Pb2InBr5 (P21/c) | HSE06 hybrid DFT | calculated band gap 3.08 eV
ordered W0.25Mo0.75Te2 (Imm2, No. 44), +3% biaxial strain in the (010) plane, other dimensions held | GW (G₀W₀@r2SCAN) | calculated band gap 0.86 eV
Bi1 Ca1 Mg2 P1 (P3m1, No. 156) | HSE06 hybrid DFT | calculated band gap 1.20 eV
Ag1 F5 Mg1 (Imma, No. 74) | HSE06 hybrid DFT | calculated band gap 3.45 eV
As2 Ge1 Sb2 Si1 Zn2 (C2, No. 5) | HSE06 hybrid DFT | calculated band gap 0.68 eV
Cd2 Na3 O6 Sb1 (C2/c, No. 15) | r2SCAN meta-GGA | calculated band gap 2.18 eV
Ga2 Te5 (Cmc21, No. 36) | rVV10 | calculated band gap 0.67 eV [measured: Ga2 Te5 (I4/m): smallest direct gap 1.36 eV (film, optical absorption corrected for scattering)]
Cl6 K1 W1 (C2/c, No. 15) | HSE06 hybrid DFT | calculated band gap 1.38 eV
Ca2 Cu1 Ga1 Rh1 (Imm2, No. 44), at 2 GPa | HSE06 hybrid DFT | calculated band gap 0.00 eV
Mo1 Rh8 Ta1 (Cmmm, No. 65), +2% biaxial strain in the (001) plane | DFT (PBEsol) | calculated band gap 0.00 eV
Hf2NbVO8F2 (Cm) | HSE12s | calculated band gap 5.00 eV
Ca1 F5 Ti1 (C2/c, No. 15) | DFT-LDA | calculated band gap 0.00 eV
Ca5 Mg1 Zn6 (Immm, No. 71) | r2SCAN meta-GGA | calculated band gap 0.00 eV
ordered Ge0.5Si0.5C (P-4m2, No. 115) | HSE06 hybrid DFT | calculated band gap 2.32 eV
Bi1 Br5 I1 In1 Rb2 (P1, No. 1) | HSE06 hybrid DFT | calculated band gap 1.54 eV
Ni2Pt3Ge (Cmmm) | HSE06 hybrid DFT | calculated band gap 0.00 eV
Fe1 Ni1 O5 P1 (Pnma, No. 62) | HSE06 hybrid DFT | calculated band gap 3.53 eV
Ag2 In3 Ir1 (P2/m, No. 10) | HSE06 hybrid DFT | calculated band gap 0.00 eV
Ac2 O5 Tc1 (I4/m, No. 87) | HSE06 hybrid DFT | calculated band gap 1.92 eV
C12H12CuN10O6 (P-1, No. 2) | HSE06 hybrid DFT | calculated band gap 3.86 eV
Al1 B6 N7 (R3, No. 146) | r2SCANh | calculated band gap 5.31 eV
Ca4N2S (Cmcm) | HSE06 hybrid DFT | calculated band gap 1.92 eV
perovskite YFeO3 | r2SCAN meta-GGA | calculated band gap 1.66 eV [measured: band gap 2.6 eV]
I2 K1 Tl1 (R3m, No. 160), +4.5% uniaxial strain along [11-20], other dimensions held | DD-RSH-CAM | calculated band gap 4.57 eV
Au1 Cu5 Ga2 (I4/mmm, No. 139) | r2SCAN+SOC | calculated band gap 0.00 eV
D023 ZrAl3 (I4/mmm, No. 139) | r2SCAN meta-GGA | calculated band gap 0.00 eV [measured: band gap 0 eV (tetragonal, a metal, no gap)]
GaAl3N4 (P-43m), at 10 GPa | DD-RSH-CAM | calculated band gap 5.50 eV [measured: Al0.75Ga0.25N (alloy, wurtzite, P63mc): band gap 5.25 eV (film, 300 K, deep-UV photoluminescence)]
Cr2ZnGe (I4/mmm) | r2SCAN meta-GGA | calculated band gap 0.00 eV
Ba1 Br2 Eu1 I2 (P2/c, No. 13) | HSE06 hybrid DFT | calculated band gap 3.68 eV
Au2 Cs1 K1 Se2 (Amm2, No. 38) | HSE06 hybrid DFT | calculated band gap 2.53 eV
As2 Mg2 O5 (P-1, No. 2) | HSE06 hybrid DFT | calculated band gap 4.20 eV
Cl2 Sn1 (P21/m, No. 11) | HSE06 hybrid DFT | calculated band gap 3.84 eV [measured: Cl2 Sn1 (Pnma): band gap 3.9 eV (300 K, diffuse reflectance)]